First-principles data

Task: estimate the r²SCAN+U result for CeNbO₄ (cerium niobate) in C2/c.
Answer: m_e* at 9° from [10−1] 1.3 m_0, m_e* at 16° from [101] 2.9 m_0 and electron effective mass along b 3.2 m_0

Q: What does r²SCAN+D3(BJ)+SOC give for CaMgVI6 in P312?
A: The net spin moment is 0.33 μB per atom.

Q: What does r²SCAN+rVV10 give for MgBaSb₂ in P4/nmm?
A: The Mg–Sb nearest-neighbor distance is 2.87 Å, the shortest Sb–Sb distance is 3.21 Å and the Ba–Sb nearest-neighbor distance is 3.58 Å.

Task: estimate the r²SCAN + spin-orbit coupling result for ordered Hg₀.₂₅Cd₀.₇₅O in Pmn2₁ (remark: The undoped crystal's own electrons and holes change the coefficient by 10 μV/K or more up to 10²⁰ per cm³ at 300 K, up to 10²⁰ at 600 K and up to 10²¹ at 900 K, and the second set's often at heavier doping and lower temperature too. Those values, of which some even have their sign reversed, hang on the gap, and on giving electrons and holes the same relaxation time. r2SCAN usually makes a gap too narrow. HSE06 gives these bands a gap of 0.56 eV).
Answer: σ/τ at zero doping and T = 300 K 1.1 ×10¹⁸ per Ω m s, σ/τ at zero doping and T = 600 K 3.0 ×10¹⁸ per Ω m s and σ/τ at zero doping and T = 900 K 5.4 ×10¹⁸ per Ω m s

Q: What does r²SCAN, from the Fermi surface give for Be₃Ni₄Si in R-3m?
A: The average plasma frequency ω_p is 5.86 eV.

Task: estimate the r²SCAN+U result for MgCdCo2F8 in Cmmm.
Answer: electron effective mass along b 0.54 m_0, effective mass of electrons along the crystallographic c axis 0.55 m_0 and m_e* along a 0.56 m_0

Task: estimate the r²SCAN+U and HSE06 result for NaVS₂O₈ in C2/m.
Answer: highest polar LO phonon frequency 1322 1/cm

Task: estimate the HSE06 result for Y₆O₅F₈ in P1.
Answer: calculated E_g^dir 6.57 eV and calculated SOC-corrected band gap 6.56 eV

Task: estimate the r²SCAN+U result for AgWP₂O₈ in C2/m.
Answer: E_hull 29 meV per atom and calculated density 4.66 g/cm^3

Q: What does HSE06 give for an O self-interstitial (Oᵢ) in Al₁₇O₂₁N₃ in P1?
A: The (0/2-) CTL above the VBM is 3.06 eV and the (0/2-) CTL below the CBM is 2.81 eV.

Q: What does r2SCAN give for Ca₂BaGe₄ in Immm?
A: The bulk modulus B_0 is 46 GPa.

Task: estimate the r2SCAN result for AlAg₂AsS₄ in P1.
Answer: maximum e_31,f 0.30 C m⁻² and maximum energy harvesting figure of merit 0.99 GPa

Task: estimate the r2SCAN result for Gd₂CF₂ in P-3m1 (evaluated at temperature T = 300 K).
Answer: grain-interior phonon thermal conductivity parallel to a at 100 nm grain size 4.8 W/mK, b-axis κ_ph within one 100 nm crystallite 4.8 W/mK and κ_L ∥ c (within one 100 nm grain) 3.0 W/mK

Task: estimate the r²SCAN+rVV10 result for In₅NaSe₈ in F-43m.
Answer: G 11 GPa and Young's modulus E 30 GPa

Task: estimate the r2SCAN result for MgAg₆F₈ in R-3.
Answer: Ag-site V_zz -5.86 ×10²¹ V/m², (V_xx − V_yy)/V_zz at the Ag site 0.92, Mg-site V_zz -0.062 ×10²¹ V/m², (V_xx − V_yy)/V_zz at the Mg site 0.00, Mg quadrupolar coupling constant C_Q (absolute value) 0.300 MHz and position of the highest-frequency peak in the magnesium NQR spectrum 0.090 MHz

Q: What does r²SCAN and r²SCAN+rVV10 give for Ca₆Te₅ in C2/m?
A: The static dielectric constant κ is 14.1.

Task: estimate the r²SCAN+rVV10 result for Cd₂MgSe₃ in Imm2.
Answer: conduction-band effective mass 0.16 m_0

When OsSi (P213) is measured, the density is 13.704 g/cm³ (X-ray).
Task: estimate the r2SCAN result for FeSi-type OsSi in P213.
Answer: calculated density 13.46 g/cm^3, energy relative to the most stable decomposition products -2 meV per atom and cohesive energy per atom 6.77 eV/atom

Q: What does HSE06 give for TcMgCN in R3m?
A: The calculated band gap is 0.85 eV.

Experiment gives Ba2OTe (P4/nmm) a band gap of 2.93 eV (single crystal, optical absorption edge).
Task: estimate the HSE06 result for Ba₂OTe in P4/nmm.
Answer: calculated band gap 2.65 eV

Task: estimate the HSE06 + spin-orbit coupling result for CdSe/Zn0.4375Cd0.1875Mg0.375Se on InP(001).
Answer: conduction-band edge of the second layer above that of the first layer 0.750 eV, valence-band edge of the first layer above that of the second layer 0.373 eV, calculated bandgap of the first layer 1.30 eV and calculated bandgap of the second layer 2.43 eV

Q: What does r²SCAN with HSE06 band edges give for N at the O position (N_O) in HfAs₂O₇ (hafnium pyroarsenate) in P2₁/c (Wyckoff position 4e (0.46, 0.07, 0.36), at the chemical potential limit most favorable to the defect) (remark: further charges may be stable)?
A: The defect formation energy ΔH_D,q (q = +2, E_F = E_V) is 0.47 eV, the defect formation energy ΔH_D,q (q = +1, E_F = E_V) is 2.44 eV, the defect formation energy ΔH_D,q (q = 0, E_F = E_V) is 4.34 eV and the defect formation energy ΔH_D,q (q = -1, E_F = E_V) is 7.42 eV.

Q: What does r2SCAN give for Ir₅RuSc₆ in Cmmm?
A: The mean Bader atomic volume of scandium is 9.5 Å³, the mean Bader atomic volume of ruthenium is 21.3 Å³ and the mean Bader atomic volume of iridium is 23.9 Å³.

Task: estimate the r2SCAN result for Pt₄Co₃Mn in Pmma.
Answer: μ_0M_s 1.18 T and Fermi-level spin polarization -25 %

When TmCsSiS4 (orthorhombic) is measured, the density is 4.12 g/cm³ (from X-ray cell).
Task: estimate the r²SCAN+rVV10 result for TmCsSiS₄ in P2₁2₁2₁ (remark: 4f levels left out).
Answer: E_hull 0.0 meV per atom and calculated density 4.20 g/cm^3

Task: estimate the r2SCAN result for La3MgAl2O9 in P-3m1.
Answer: Im ε_inter at ħω = 3 eV 0.04 and Im ε_inter at ħω = 5 eV 1.1

Q: What does HSE06 give for MgP₂O₆ (magnesium metaphosphate) in C2/m?
A: The enthalpy of formation is -2.26 eV/atom.

Q: What does r²SCAN+U give for CoBaTe₂O₈ in C2/m?
A: The bulk modulus B_0 is 39 GPa.

Q: What does r²SCAN with HSE06 band edges give for a vacancy on the Mg sublattice (V_Mg) in Ba₂MgB₂O₆ in R-3m?
A: The 0–0 transition energy for electron capture starting from charge state -1 is 5.22 eV, the Franck–Condon relaxation energy on electron trapping by the -1 charge state is 1.25 eV, the mean phonon energy E_ph for capture of an electron by the -1 charge state is 81 meV, the classical electron capture barrier for charge state -1 is 3.15 eV, the emission maximum assuming radiative electron capture by a center of charge -1 is 3.97 eV and the spectral width of the emission at room temperature (e⁻ capture, initial q = -1) is 0.78 eV.

Task: estimate the r2SCAN result for Pd2Pt6Zn in P42/mnm.
Answer: mean net atomic charge of Pd from Bader analysis 0.07 e, mean net atomic charge of Pt from Bader analysis -0.15 e and mean net atomic charge of Zn from Bader analysis 0.77 e

Task: estimate the r²SCAN+rVV10 result for PdY₅Te₄ in I4/m.
Answer: C16 11.4 GPa

In experiments on ICl (P21/c), the volume is 35.72 Å³/atom (diffraction).
Task: estimate the HSE06+D3 result for ICl (iodine monochloride) in P2₁/c.
Answer: cell volume per atom 33.2 Å^3/atom